Computed values

vdW-DF-cx run on B4N3P (space group Amm2) (remark: doubtful: it includes the strain energy of another functional's geometry) finished: E_form = -0.69 eV/atom
r2SCAN+D4 run on As2O3 (space group Fdd2) finished: volume per atom = 16.2 Å³ per atom; vs measured: As2O3 (P21/c): volume = 15.41 Å³/atom (diffraction)
DFT (r2SCAN) run on Al3CoGd2 (space group P6_3/mmc) finished: calculated density = 6.56 g/cc, energy above the lowest-energy combination of other phases = 38 meV atom⁻¹, E_coh = 4.38 eV/atom, DOS at E_F = 0.40 per eV per atom
DFT (r2SCAN) run on TmPd2Si2 (space group I4/mmm) finished: volume per atom = 16.6 Å³ per atom
r2SCAN+rVV10 run on Bi2Se3 (space group Pbcn), no spin finished: volume per atom = 29.8 Å³ per atom; vs measured: Bi2Se3 (R-3m): volume = 28.38 Å³/atom (diffraction)
r2SCAN+U run on TlNiPO4 (space group Pna21) finished: calculated density = 5.85 g/cc, energy above the lowest-energy combination of other phases = 34 meV atom⁻¹
PET-OMat-S (machine-learned potential) run on In3BN4 (space group R-3m) (remark: without LO-TO splitting) finished: highest-frequency Γ mode without LO–TO splitting = 610 cm⁻¹
DFT (r2SCAN) run on BaCu2Mn2S4 (space group P2/m) finished: calculated density = 4.22 g/cc, energy above the lowest-energy combination of other phases = 9 meV atom⁻¹, E_coh = 4.24 eV/atom
DFT-PBEsol run on L12 Al3Sc finished: compression modulus = 92 GPa; vs measured: bulk modulus = 99 GPa (L1_2, 298 K)
DFT (r2SCAN) run on PaInRb2O5 (space group Ima2) finished: volume per atom = 18.1 Å³ per atom
DFT-PBE run on rock-salt MgS (space group Fm-3m) finished: computed lowest direct bandgap = 3.835 eV
r2SCAN+rVV10 run on Mg9Se8I2 (space group R-3m) finished: computed minimum direct band gap = 3.08 eV
DFT (r2SCAN) run on Cs4Cu2Fe4O9 (space group C2) finished: volume per atom = 19.0 Å³ per atom
DFT (r2SCAN) run on PdF4 (space group Pna2_1) finished: modulus of rigidity = 22.3 GPa, elastic modulus = 56 GPa
DFT-PBEsol run on HfZr3O8 (space group P-4m2) finished: compression modulus = 195 GPa
r2SCAN+rVV10 run on CaP2Br2 (space group P2_1) finished: calculated density = 3.15 g/cc, energy above the lowest-energy combination of other phases = 33 meV atom⁻¹, E_coh = 3.80 eV/atom
G0W0 from r2SCAN, before the exciton run on PdNaPCl6 (space group P1) finished: computed QP gap E_g (G₀W₀, no e–h interaction) = 4.27 eV
PBE+U run on FeMnLi2O4 (space group C2/c) finished: calculated density = 4.11 g/cc
r2SCAN+rVV10 run on InHg2AgTe4 (space group I-42m) finished: E_form = -0.24 eV/atom
DFT-PBEsol run on AgSb (space group P3m1) finished: computed band gap = 0.00 eV
hybrid DFT (HSE06) run on ThBaS3 (space group Cmcm) finished: magnetic moment = 0.00 μB per atom
DFT (r2SCAN) run on LiNbO3-type TaLiO3, uniaxial strain ε = +0.75% along [11-20] finished: E_strain = 0.393 meV atom⁻¹, uniaxial stress (tension positive) = 1.583 GPa
DFT-PBEsol run on Pt2Mg2B (space group P4/mbm) finished: volume per atom = 14.8 Å³ per atom
DFT (r2SCAN) run on CsKTa2O6 (space group C2/m) finished: compression modulus = 62 GPa